Computed values

[r²SCAN+rVV10] SiAs (silicon arsenide) (space group Cmc21): formation energy = -0.11 eV/atom
[HSE06] PdTe2Se2 (space group C2/m): computed band gap = 0.00 eV
[r2SCAN] CaTiIr (space group P4/nmm): computed band gap with spin-orbit coupling = 0.00 eV
[r²SCAN with spin–orbit coupling] Rb2OsCl4F2 (space group I4/mmm) (remark: may be wrong, to judge by measurements): magnetic anisotropy constant = -50.4 MJ/m³, magnetic anisotropy energy = -69 meV per magnetic atom
[r²SCAN+U] TlPbPuBr6 (space group P-31c): quadrupole coupling size (Br) = 90.3 MHz, highest NQR line (Br) = 45.5 MHz
[r²SCAN+rVV10 with HSE06 band edges] beryllium telluride (100) on an aluminum arsenide (100) substrate, coincidence cell 2 (remark: this method missed its lab check): conduction offset (film less substrate) = 1.08 eV
[r²SCAN+D4] In2Al2BP5 (space group Cm), -1.2% (010) biaxial strain: computed smallest direct gap = 0.966 eV
[r2SCAN] Ag2MnGeS4 (space group I-4): nearest neighbours (Ge–S) = 2.23 Å, nearest neighbours (Mn–S) = 2.41 Å, nearest neighbours (Ag–S) = 2.54 Å
[r2SCAN] LaAuZn (space group P-6m2): volume = 23.4 Å³/atom
[r2SCAN] Ba4SrSn5O15 (space group P4/mmm) (remark: without LO-TO splitting): highest zone-center phonon frequency = 783 cm-1
[r2SCAN] Ho2Rh3Ge5 (space group Ibam): mean interband ε2 from 800 to 2500 nm = 29
[r2SCAN] Zr2Rh6C (space group Fm-3m): field gradient Vzz (Zr) = 0.00 ×10²¹ V/m², field gradient Vzz (Rh) = -1.34 ×10²¹ V/m², field gradient's asymmetry (Rh) = 0.00, field gradient Vzz (C) = 0.00 ×10²¹ V/m²
[r2SCAN] Sr2Ir3CuGe4 (space group P-4m2): states at Fermi level with spin-orbit coupling = 0.56 per eV per atom
[r²SCAN+rVV10 shifted to the HSE06 gap] TlCdAsCl6 (space group P312): refractive index at long wavelengths = 2.04, electronic permittivity = 4.15, refractive index at 589 nm = 2.13, birefringence at long wavelengths = 0.013, birefringence at 589 nm = 0.017, Abbe number = 15
[r2SCAN] CaAgScSe3 (space group P21/m): field gradient Vzz (Sc) = 0.81 ×10²¹ V/m², field gradient's asymmetry (Sc) = 0.56, quadrupole coupling size (Sc) = 4.31 MHz, highest NQR line (Sc) = 0.894 MHz
[r²SCAN+rVV10] Cd(0001) on BP(110) (zinc blende structure) (remark: this method failed its lab check): work of separation = 0.94 J/m², work of adhesion (at most twice the metal's surface energy) = 0.92 J/m², contact angle = 0 degrees
[r²SCAN+U] BaHoFe2O5 (space group Pmma): electron mass (along c) = 0.69 m_e, electron mass (along a) = 1.4 m_e, electron mass (along b) = 2.9 m_e
[r2SCAN] Cu2Al3 (space group P-3m1): wavelength (dip in reflectance) = 610 nm, reflectance (dip in reflectance) = 57 %
[r²SCAN+rVV10] LaAg2Cl5 (space group C2/c): energy above hull = 97 meV/atom, cohesive energy = 3.82 eV/atom, density = 4.15 g/cm³
[rev-vdW-DF2] K2MgGeSe2S2 (space group C2): volume = 25.2 Å³/atom
[r²SCAN+rVV10] 59SiO2-31.7MgO-6La2O3-3.3K2O glass (mol%) (remark: a learned potential made the glass): Cahill-Pohl minimum thermal conductivity at 300 K = 1.0 W/(m K), Cahill-Pohl minimum thermal conductivity at high temperature = 1.1 W/(m K), longitudinal speed of sound = 5.54 km/s, transverse speed of sound = 3.08 km/s
[r2SCAN] colemanite (CaB3O4(OH)3·H2O): field gradient Vzz (Ca) = 3.04 ×10²¹ V/m², field gradient's asymmetry (Ca) = 0.27, quadrupole coupling size (Ca) = 3.00 MHz, highest NQR line (Ca) = 0.638 MHz
[r2SCAN] La2RhAl7 (space group P-4m2): electrons per atom (filled shells, La 5d) = 2.3, band centre from the Fermi level (filled shells, La 5d) = -2.19 eV, electrons per atom (filled shells, La 4f) = 0.1, band centre from the Fermi level (filled shells, La 4f) = -1.62 eV, electrons per atom (filled shells, Rh 4d) = 8.4, band centre from the Fermi level (filled shells, Rh 4d) = -2.28 eV
[r2SCAN] Al2S3 (aluminium sulfide) (space group Cc), at 300 kelvin: frequency below which heat is carried in 100 nm grains (50%) = 79 cm-1, frequency below which heat is carried in 100 nm grains (90%) = 188 cm-1
[LAK] LiCaAlF6 (lithium calcium aluminum fluoride) (space group P-31c): volume = 11.5 Å³/atom; vs expt.: volume 11.63 Å³/atom (diffraction)
[r2SCAN] LaIn(AsO4)2 (space group I-4), at 600 kelvin: frequency below which heat is carried (50%) = 78 cm-1, frequency below which heat is carried (90%) = 419 cm-1
[r2SCAN] Rb2KThF8 (space group I-4m2): energy above hull = 74 meV/atom, cohesive energy = 4.63 eV/atom, density = 4.18 g/cm³, formation energy with spin-orbit coupling = -3.350 eV/atom
[r2SCAN] NaTeF5 (sodium pentafluorotellurate(IV)) (space group Pnma): electron density of states mass = 1.1 m_e, effective density of conduction states at 300 K = 2.9e+19 per cm³, distance to the next conduction band = 0.20 eV, hole mass = 6.6 m_e, hole density of states mass = 6.7 m_e, effective density of valence states at 300 K = 4.4e+20 per cm³
[r2SCAN] InPO4 (space group I41/amd): rms displacement along one axis at 0 K (In) = 0.033 Å, rms displacement along one axis at 0 K (P) = 0.038 Å, rms displacement along one axis at 0 K (O) = 0.057 Å
[r2SCAN] ZrIrZnAl (space group F-43m): mean Bader basin volume (Zr) = 12.9 Å³, mean Bader basin volume (Ir) = 28.0 Å³, mean Bader basin volume (Zn) = 14.7 Å³, mean Bader basin volume (Al) = 8.2 Å³
[r2SCAN] Sc3Zn (space group Immm): states at the Fermi level = 0.76 per eV per atom
[r2SCAN] MgPd2Al (space group Fm-3m): formation energy = -0.83 eV/atom